When ordered Ta0.5Nb0.5N (Pmm2) is calculated with DFT-PBEsol, the lowest optical phonon at the zone centre (negative if imaginary) is 208.9 cm⁻¹.

We ran DFT (r2SCAN) on BaAl2 (P4/nmm) and found that its net moment is 0.00 μB per atom.

We ran DFT-PBE on hexagonal TiB2 (at a pressure of 4.5 GPa) and found that its density of states within about 0.2 eV of the Fermi level is 0.133 states/eV per atom, its Drude plasma energy (mean over directions) is 3.571 eV, its Drude plasma energy (in the basal plane) is 3.674 eV, its Drude plasma energy (along c) is 3.355 eV, its resistivity times mean free path, ρλ (mean over directions) is 22.93 10⁻¹⁶ Ω m² and its resistivity times mean free path, ρλ (in the basal plane) is 20.89 10⁻¹⁶ Ω m².

We ran DFT (r2SCAN) on Sc3ZrCu4 (Im-3m) and found that its density is 5.84 g/cm³, its cohesive energy is 4.39 eV/atom and its states at Fermi level is 0.653 per eV per atom.

We ran PET-OMAD-S (machine-learned potential) on ordered RbI0.25Cl0.75 (Pm-3m) and found that its shear modulus (Hill average) is 7.36 GPa, its Young's modulus (Hill average) is 18.80 GPa, its highest zone-centre vibration of the computed cell is 125.9 cm⁻¹, its energy of mixing from RbCl and RbI in the Fm-3m structure is 39.10 meV/atom, its Poisson's ratio (Hill average) is 0.277 and its longitudinal speed of sound in a polycrystal is 2.799 km/s.

When Sr2(BH4)3F (Cmcm) is calculated with DFT (r2SCAN), the density is 2.04 g/cm³ and the cohesive energy is 3.55 eV/atom.

When PtAlSi (F-43m) is calculated with r2SCAN, from the optical spectrum, the plasma energy of the free electrons is 7.26 eV.

When Ni2Ga2Ge (P-3m1) is calculated with phonons alone in PBEsol, at 300 K, the mean free path of electrons at 300 K is 15.0 nm.

We ran hybrid DFT (HSE06) on Ba2FeSbO6 (Fm-3m) and found that its net moment is 0.00 μB per atom.

When potarite (PdHg) (P4/mmm) is calculated with SevenNet-0 (machine-learned potential), the bulk modulus is 110 GPa.

When GaCl3 (R-3c) is calculated with DFT-PBEsol, the volume is 20.8 Å³ per atom. Experiment gives GaCl3 (C2/m) a volume of 29.31 Å³/atom (diffraction).

When SrY3As3 (P4/mmm) is calculated with r2SCAN+rVV10, the density is 4.80 g/cm³, the energy above competing phases is 52 meV/atom, the cohesive energy is 4.97 eV/atom and the states at Fermi level is 0.33 per eV per atom.

We ran DFT (r2SCAN) on BaAg2SnS4 (I222) and found that its volume is 25.4 Å³ per atom. In experiments on it, the volume is 24.78 Å³/atom (diffraction).

When CaAl2Te4 (I422) is calculated with an optimally tuned hybrid with spin-orbit coupling, the computed band gap is 2.25 eV.

When ScInO3 (R3c) (temperature: 300) is calculated with Boltzmann equation in PET-OMAD, on a structure that the potential relaxed and DFT didn't, the share of the lattice thermal conductivity that is tunnelling between modes at 300 K by the Boltzmann equation in a learned potential is 4 %, the share of the heat-carrying phonons' scattering that is by four-phonon collisions at 300 K by the Boltzmann equation in a learned potential is 4 % and the free path beyond which half of the heat is carried at 300 K by the Boltzmann equation in a learned potential is 67.7 nm.

We ran r2SCAN+U on NiPdPt2O6 (Pbam) and found that its density is 9.77 g/cm³.